NaSbO2 in C2/c / PBE / mass per unit volume: 4.51 g cm⁻³ / energy relative to competing phases: 2 meV/atom / cohesive energy of the solid: 3.98 eV/atom
Mn6Ni16P7 in Fm-3m, #225 / r2SCAN (remark: the magnetic order is undecided) / absolute spin polarisation at the Fermi level: 47 %
WTaAl2 in P4/mmm, #123, on the lattice of TiTaAl2 / r2SCAN / lowest optical phonon frequency at Γ (imaginary shown as negative): 81.22 1/cm
AuIn2 in Fm-3m, -1% uniaxial strain along [110] / PET-MAD-S 1.6 (machine-learned potential) / energy relative to the unstrained structure: 0.364 meV/atom / uniaxial stress σ (positive in tension): -0.460 GPa
Ta3CP in Cmcm, #63 / r2SCAN / magnetic moment per atom: 0.00 μB/atom
Hf2TiN4 in Imma, #74 / PET-MAD, harmonic (on a structure that the potential relaxed and DFT didn't) / lowest Γ-point optical phonon frequency from a machine-learned potential (negative if imaginary): -86 1/cm / ML-potential frequency of the top Gamma-point phonon excluding the LO shift: 830 1/cm / lowest cell-doubling zone-boundary phonon frequency (MLIP, imaginary modes shown as negative): -84 1/cm / wavenumber of the largest imaginary mode from a machine-learned force field (written as negative, 0 if absent): -86 1/cm / upper limit of the phonon spectrum predicted by an ML potential: 830 1/cm
Sc4Ag2ZnSn2 in P-3m1, #164 / r2SCAN / mass per unit volume: 6.12 g cm⁻³ / energy relative to competing phases: 167 meV/atom / cohesive energy of the solid: 3.69 eV/atom / total density of states (TDOS) at EF: 0.54 per eV per atom
RbEuAs2O7 in R3m, #160, U: 5, valence: 3 / r2SCAN+U, with Eu³⁺ and U = 5 eV / top of the occupied 4f states (r2SCAN+U): -3.3 eV / r2SCAN+U energy of the lowest unoccupied 4f state: 2.5 eV
ordered In0.5Al0.5P in P3m1, #156, +1.6% biaxial strain in the (0001) plane, other dimensions held / HSE06@PBE / calculated bandgap: 2.26 eV [experiment: In0.5Al0.5P (alloy, F-43m): smallest direct gap = 2.69 eV (film, 5 K)]
Zn4InGaO7 in P6_3/mmc, #194 / r2SCAN+rVV10 with independent particles and HSE06's gap, at long wavelengths / independent-particle birefringence Δn in the long-wavelength limit: 0.004 / static refractive index in the independent-particle approximation: 1.92
SbOF in Aem2, #39 / r2SCAN / mass per unit volume: 4.81 g cm⁻³ / cohesive energy of the solid: 3.95 eV/atom
NiTe in P6_3/mmc, #194, on the lattice of PdTe / WC+SOC / mean Fermi velocity ⟨vF⟩: 4.217 10⁵ m/s / maximum local spin moment: 0.000 μ_B
Na4HI3 in Pm-3m, #221 / MS2 / mean atomic volume: 30.8 Å^3/atom
ordered BaTe0.25S0.75 in Pm-3m, #221 / PBEsol0 / calculated bandgap: 3.32 eV
B2 FeRh in Pm-3m, #221 / r2SCAN / absorption length at 30.4 nm (TDDFT): 13.6 nm / absorption length at 58.4 nm (TDDFT): 6.1 nm / 30.4 nm reflectivity calculated with time-dependent DFT: 1.51 % / 58.4 nm reflectivity calculated with time-dependent DFT: 14.5 %
Fe2HfO4 in I4_1/a, #88 / r2SCAN / K0: 200 GPa